## MoOF3 [Cm]
r2SCAN+U+rVV10 results
minimum molybdenum–oxygen bond distance d_min: 1.74 Å
minimum molybdenum–fluorine bond distance d_min: 1.84 Å

## tetragonal Cu2InGaSe4 [I-42m], Cd_Ga, 1/4 substitution
DFT-r2SCAN results
a: 5.723 Å
cell parameter along the c axis: 11.46 Å
⟨dNN⟩ (dopant site, 4-fold coordination): 2.616 Å
per-atom volume change ΔV/V0: 1.417 %

## triclinic TaTe2Cl6 [P-1]
r2SCAN+rVV10 results
V/N: 28.2 A^3/atom
experimental value: volume = 28.74 Å³/atom (diffraction)

## BaMg5Al2 [Immm]
DFT-r2SCAN results
heat of formation: -0.11 eV/atom